Simulation summary

Q: What does PET-OMat-S (machine-learned potential) give for Ag5CdSr (#119)?
A: The ΔH_f is -0.20 eV/atom.

Task: estimate the DFT-r2SCAN result for Pb3(SeO3)2I2 (C2/c).
Answer: ΔH_f -1.04 eV/atom

Q: What does DFT-r2SCAN give for CrNi9Si2 (#123)?
A: The ΔH_f is -0.27 eV/atom.

Task: estimate the DFT-HSE06 result for BiScZn (#129) (remark: doubtful: it includes the strain energy of another functional's geometry).
Answer: ΔH_f -0.41 eV/atom

Task: estimate the DFT-PBEsol result for SrAu2 (P6/mmm).
Answer: ΔH_f -0.67 eV/atom

Q: What does DFT-r2SCAN give for CuNi2O4 (#227)?
A: The ΔH_f is -1.00 eV/atom.

Q: What does r2SCAN+U give for Ni5O8 (#12)?
A: The ΔH_f is -0.88 eV/atom.

Q: What does r2SCAN+D3 give for O3SrZr (#62)?
A: The ΔH_f is -3.64 eV/atom.
Experiment gives it a formation enthalpy of -1768 kJ/mol (orthorhombic perovskite, powder, 298.15 K, emf third-law analysis combined with binary oxide data).

Task: estimate the DFT-PBEsol result for Au2Cu2SbSn (#160).
Answer: ΔH_f 0.07 eV/atom

Q: What does TM give for AsCs5KSb (#156) (2/2 SL) (remark: doubtful: it includes the strain energy of another functional's geometry)?
A: The ΔH_f is -0.36 eV/atom.

Task: estimate the r2SCAN+rVV10 result for BeCd3Te4 (#215).
Answer: ΔH_f -0.48 eV/atom

Q: What does DFT-PBEsol give for Mn2CoPtNi2 (P4mm)?
A: The ΔH_f is 0.03 eV/atom.

Task: estimate the SOGGA result for AgAlSeTe (#24) (remark: doubtful: it includes the strain energy of another functional's geometry).
Answer: ΔH_f -0.35 eV/atom

Task: estimate the DFT-r2SCAN result for Co6NbTe3 (#11).
Answer: ΔH_f 0.06 eV/atom

Task: estimate the SCAN+rVV10 result for HfTe4Ti (#119) (remark: doubtful: it includes the strain energy of another functional's geometry).
Answer: ΔH_f -0.57 eV/atom

Task: estimate the r2SCAN+rVV10 result for Ge2S5 (P-1).
Answer: ΔH_f -0.28 eV/atom

Task: estimate the DFT-PBEsol result for Cs2SiTe4Zn (#121).
Answer: ΔH_f -0.59 eV/atom

Q: What does DFT-r2SCAN give for Sr3In2Al2 (C2/m)?
A: The ΔH_f is -0.43 eV/atom.

Task: estimate the AM05 result for Ag5Sn (#155).
Answer: ΔH_f -0.03 eV/atom

Task: estimate the PET-OMAD-S (machine-learned potential) result for Si9Sn (#44).
Answer: ΔH_f 0.05 eV/atom

Q: What does DFT-r2SCAN give for GeSi5C6 (P3m1)?
A: The ΔH_f is -0.23 eV/atom.

Q: What does DFT-r2SCAN give for BaSiSe3 (Pnma)?
A: The ΔH_f is -1.31 eV/atom.

Task: estimate the DFT (LDA) result for B2Ba2S5 (#1) (remark: doubtful: it includes the strain energy of another functional's geometry).
Answer: ΔH_f -1.26 eV/atom

Task: estimate the r2SCAN+U result for In2MoO6 (#136).
Answer: ΔH_f -1.87 eV/atom